ZrPdGa (P6_3/mmc); DFT-r2SCAN; E_hull 46 meV per atom; cohesion energy 4.98 eV atom⁻¹; total density of states (TDOS) at EF 0.47 per eV per atom; γ_band 3.33 mJ/(mol K²); crystallographic density Dx 8.66 g/cm^3
HoNiSn (P-62m); DFT-r2SCAN (remark: 4f levels left out); E_hull 9 meV per atom; total density of states (TDOS) at EF 0.35 per eV per atom; γ_band 2.46 mJ/(mol K²); crystallographic density Dx 9.74 g/cm^3; DFT+SOC formation energy -0.703 eV atom⁻¹
Hf3Rh2Cu (P4/mmm); DFT-r2SCAN; E_hull 52 meV per atom; cohesion energy 6.28 eV atom⁻¹; total density of states (TDOS) at EF 0.68 per eV per atom; γ_band 9.60 mJ/(mol K²); crystallographic density Dx 13.07 g/cm^3; DFT+SOC formation energy -0.643 eV atom⁻¹
Ba2Au5Si2 (P4/mmm); DFT-r2SCAN; E_hull 67 meV per atom; cohesion energy 3.95 eV atom⁻¹; total density of states (TDOS) at EF 0.31 per eV per atom; γ_band 6.57 mJ/(mol K²); crystallographic density Dx 9.16 g/cm^3; DFT+SOC formation energy -0.560 eV atom⁻¹
Ti3NiPd3As4 (Pm); DFT-r2SCAN; E_hull 15 meV per atom; cohesion energy 4.60 eV atom⁻¹; total density of states (TDOS) at EF 0.22 per eV per atom; γ_band 5.6 mJ/(mol K²); crystallographic density Dx 7.68 g/cm^3
Sc4TiO4 (I4/m); PBEsol+DMFT; Sommerfeld coefficient 19.341 mJ/(mol K²)
Ti2Ta4C3S3 (C2/c); DFT-r2SCAN; E_hull 51 meV per atom; cohesion energy 7.14 eV atom⁻¹; total density of states (TDOS) at EF 0.30 per eV per atom; γ_band 8.5 mJ/(mol K²); crystallographic density Dx 9.93 g/cm^3; DFT+SOC formation energy -1.063 eV atom⁻¹
SrGeMoO5 (C2/c); r2SCAN+U; lattice vibrational entropy at 50 K 11.2 J/(mol K); lattice vibrational entropy at 100 K 40.8 J/(mol K); lattice vibrational entropy at 200 K 105.6 J/(mol K); lattice vibrational entropy at 298 K 160.8 J/(mol K); lattice vibrational entropy at 600 K 280.8 J/(mol K); lattice vibrational entropy at 1000 K 377.6 J/(mol K)
Na2Po5 (C2/m); r2SCAN+rVV10; E_hull 91 meV per atom; cohesion energy 2.43 eV atom⁻¹; total density of states (TDOS) at EF 0.42 per eV per atom; γ_band 7.00 mJ/(mol K²); crystallographic density Dx 7.24 g/cm^3; DFT+SOC formation energy -0.311 eV atom⁻¹
Cr5B2As (I4/mcm); DFT-r2SCAN; E_hull 107 meV per atom; cohesion energy 4.29 eV atom⁻¹; total density of states (TDOS) at EF 0.58 per eV per atom; γ_band 10.88 mJ/(mol K²); crystallographic density Dx 6.76 g/cm^3
TiPd6Hg (P4/mmm); DFT-r2SCAN; E_hull 0.0 meV per atom; cohesion energy 4.17 eV atom⁻¹; total density of states (TDOS) at EF 0.70 per eV per atom; γ_band 13.12 mJ/(mol K²); crystallographic density Dx 11.9 g/cm^3; DFT+SOC formation energy -0.454 eV atom⁻¹
In2Te3 (I41md); r2SCAN+rVV10; CV at 50 K 67.0 J/(mol K); CV at 100 K 100.5 J/(mol K); CV at 200 K 117.5 J/(mol K); CV at 298 K 121.5 J/(mol K); CV at 600 K 124.0 J/(mol K); CV at 1000 K 124.5 J/(mol K); vs lab value: In2Te3 (orthorhombic ordered metal-deficient zinc blende, Imm2): heat capacity 124.7 J/(mol K) (powder, 298.15 K, Tian-Calvet and relaxation calorimetry)
SrAg7Zn5 (Imm2); DFT-r2SCAN; E_hull 9 meV per atom; cohesion energy 2.39 eV atom⁻¹; total density of states (TDOS) at EF 0.31 per eV per atom; γ_band 9.5 mJ/(mol K²); crystallographic density Dx 8.52 g/cm^3
V7Fe6 (R-3m); DFT-r2SCAN; E_hull 107 meV per atom; cohesion energy 4.67 eV atom⁻¹; total density of states (TDOS) at EF 0.85 per eV per atom; γ_band 26.0 mJ/(mol K²); crystallographic density Dx 7.17 g/cm^3
YCo2RhSi2 (Imma); DFT-r2SCAN; E_hull 19 meV per atom; cohesion energy 5.52 eV atom⁻¹; total density of states (TDOS) at EF 0.20 per eV per atom; γ_band 2.76 mJ/(mol K²); crystallographic density Dx 7.19 g/cm^3
Y4SnPS2 (P2/m); DFT-r2SCAN; E_hull 76 meV per atom; cohesion energy 5.42 eV atom⁻¹; total density of states (TDOS) at EF 0.29 per eV per atom; γ_band 5.44 mJ/(mol K²); crystallographic density Dx 4.93 g/cm^3; DFT+SOC formation energy -1.792 eV atom⁻¹
Mo2RuNiSi2 (F-43m); PBEsol+DMFT; Sommerfeld coefficient 23.814 mJ/(mol K²)
Ti3Mn2Ir (P4/mmm); DFT-r2SCAN; E_hull 25 meV per atom; cohesion energy 5.08 eV atom⁻¹; total density of states (TDOS) at EF 0.44 per eV per atom; γ_band 6.30 mJ/(mol K²); crystallographic density Dx 9.00 g/cm^3; DFT+SOC formation energy -0.472 eV atom⁻¹
Mg5AgAu2In2 (P4/mbm); DFT-r2SCAN; E_hull 76 meV per atom; cohesion energy 2.59 eV atom⁻¹; total density of states (TDOS) at EF 0.32 per eV per atom; γ_band 7.6 mJ/(mol K²); crystallographic density Dx 6.78 g/cm^3; DFT+SOC formation energy -0.294 eV atom⁻¹
CaBe2N2 (I4/mcm); DFT-r2SCAN; absolute entropy at 298.15 K 66.00 J/(mol K)
V3RhN (Pm-3m); DFT-r2SCAN; E_hull 78 meV per atom; cohesion energy 5.60 eV atom⁻¹; total density of states (TDOS) at EF 0.66 per eV per atom; γ_band 7.75 mJ/(mol K²); crystallographic density Dx 7.55 g/cm^3
BaAg6O4 (Pnna); DFT-r2SCAN; lattice vibrational entropy at 50 K 87 J/(mol K); lattice vibrational entropy at 100 K 186 J/(mol K); lattice vibrational entropy at 200 K 320 J/(mol K); lattice vibrational entropy at 298 K 414 J/(mol K); lattice vibrational entropy at 600 K 594 J/(mol K); lattice vibrational entropy at 1000 K 732 J/(mol K)
β-AgGaO2; self-consistent phonons (a learned potential corrected by r2SCAN, on DFT's structure as the potential relaxed it when warm); dynamical stabilization temperature (SCPH, r2SCAN-corrected potential) 0.0 K; anharmonicity score at 300 K for classical nuclei from SCPH with an r²SCAN-corrected ML potential 0.24; lowest cell-doubling ω_static (SCPH, 300 K, r2SCAN-corrected MLP) 31 cm^-1; static ω(Γ) of the lowest optical branch at T = 300 K (SCPH, ML potential corrected to r2SCAN) 41 cm^-1; static ω_min in the supercell (SCPH, r2SCAN-corrected ML potential, T = 300 K) 31 cm^-1; vibrational entropy at 300 K from SCPH with an r2SCAN-corrected machine-learning potential 109.6 J/(mol K)
glassy Sb0.6Se0.4; r2SCAN+rVV10 (remark: a learned potential made the glass); phonon entropy Sph (T = 300 K) 5.56 k_B per atom; vibrational zero-point energy 20.2 meV per atom
Pd5PbAs (P4/mmm); r2SCAN, quasi-harmonic to first order, at constant pressure, with the electrons' part, if any; CP (r²SCAN, T = 300 K) 176.4 J/(mol K)
CuCN2 (R-3m), uniaxial [0001] strain of -1.5%; PBEsol+DMFT; Sommerfeld coefficient 4.176 mJ/(mol K²)
Ru3Al2Sn (P4/mmm); DFT-r2SCAN; E_hull 29 meV per atom; cohesion energy 5.38 eV atom⁻¹; total density of states (TDOS) at EF 0.70 per eV per atom; γ_band 9.90 mJ/(mol K²); crystallographic density Dx 9.22 g/cm^3; DFT+SOC formation energy -0.485 eV atom⁻¹
Fe2ZnGa (P4/mmm); DFT-r2SCAN; E_hull 22 meV per atom; cohesion energy 3.48 eV atom⁻¹; total density of states (TDOS) at EF 0.52 per eV per atom; γ_band 4.88 mJ/(mol K²); crystallographic density Dx 8.02 g/cm^3
PdCu2Zn8 (Imm2); DFT-r2SCAN; E_hull 77 meV per atom; cohesion energy 2.28 eV atom⁻¹; total density of states (TDOS) at EF 0.26 per eV per atom; γ_band 6.7 mJ/(mol K²); crystallographic density Dx 8.26 g/cm^3
MgTi3N (Pm-3m), on the lattice of MgZr3N; PBEsol+DMFT; Sommerfeld coefficient 14.805 mJ/(mol K²)
La2CoRu2 (Immm); DFT-r2SCAN; E_hull 86 meV per atom; cohesion energy 5.14 eV atom⁻¹; total density of states (TDOS) at EF 0.75 per eV per atom; γ_band 8.90 mJ/(mol K²); crystallographic density Dx 8.50 g/cm^3
Mg16AuAl12 (Cm); DFT-r2SCAN; E_hull 14 meV per atom; cohesion energy 2.61 eV atom⁻¹; total density of states (TDOS) at EF 0.35 per eV per atom; γ_band 23.8 mJ/(mol K²); crystallographic density Dx 2.68 g/cm^3; DFT+SOC formation energy -0.062 eV atom⁻¹